DFT results

compound  symmetry  case  measured  method  work function [eV]
Au₃InSb₂  I4/mmm, tetragonal  (100) facet, film 7.9 angstroms in thickness  -  r2SCAN+D3(BJ)  4.69
Zr₂TiPdTe₈  -  neutral vacancy on the Te sublattice (site 6 of 8) in a sheet, supercell of 36 atoms  -  r2SCAN  4.76
Nb₄SnC₂P  P6̄m2, hexagonal  (0001) facet, Nb-terminated, with C beneath  -  r2SCAN  4.45
LaY₅Sb₆  C2/m, monoclinic  (010) facet, LaYSb₂-terminated, with Y₂Sb₂ beneath  -  r2SCAN+rVV10  3.70
Sc4GeTe3  Cmmm  (201) surface, ending in Sc over Sc2GeTe3  -  r2SCAN  3.52
Hf₂V₂C₃  C2/m, monoclinic  (101) facet  -  r2SCAN  3.76
WC-type ZrTe  -  (101̄0) facet, Te-terminated, with Zr beneath  -  r2SCAN  4.49
Heusler Co₂FeSn  -  (311) facet  -  r2SCAN  4.20
YbCuSi  P6₃/mmc, hexagonal  (101̄2) facet, CuSi-terminated, with 2 Yb beneath  -  r2SCAN  2.97
hcp Sc  P63/mmc  (10-10) surface, ending in Sc over Sc  Sc (P63/mmc): work function = 3.5 eV  r2SCAN  3.50
FeCo3Al2  P4/mmm  (100) surface, ending in half a plane of Co over FeAl2  -  r2SCAN  4.07
Au2In  I4/mmm  (001) surface, ending in Au over In  -  r2SCAN  4.45
Ca₂PdPt₃Ge₄  P4̄m2, tetragonal  (001) facet, Ge-terminated, with PdPt beneath  -  r2SCAN  4.54
Fe₄CoAl₂  R3̄m, rhombohedral  (011̄5) facet  -  r2SCAN  3.92
NdCoC₂  Cc, monoclinic  (001) facet, terminated by a half layer of Nd, with C beneath  -  r2SCAN  2.18
IrAl₃  P6₃/mmc, hexagonal  (0001) facet, film 7.7 angstroms in thickness  -  rMS-RPBEl  3.60
BaIrSnGe  P4/nmm, tetragonal  (100) facet, film 8.4 angstroms in thickness  -  r2SCAN+D3(BJ)  2.86
YBi12O20  I23  (100) surface, ending in 2 O over 2 Bi  -  r2SCAN  5.07
ζ-Fe2N-type W₂C  -  (001) facet, terminated by a half layer of W, with C beneath  W2C (phase not stated): work function = 3.8 eV  r2SCAN  4.48
Ni₂Ta₉S₆  P6̄2m, hexagonal  (101̄0) facet, TaS₂-terminated, with Ta beneath  -  r2SCAN  4.73
Heusler Cu₂TiIn  Fm3̄m, cubic  (100) facet, terminated by a half layer of Cu, with TiIn beneath  -  r2SCAN  4.49
Y₃CoSi₃  C2/m, monoclinic  (001) facet, Y-terminated, with Si beneath  -  r2SCAN  2.93
Pd5B2  C2/c  (110) surface  -  RPBE  4.39
Nd3Ni2Sn7  Cmmm  (151) surface, ending in Ni over NdSn3  -  r2SCAN  3.93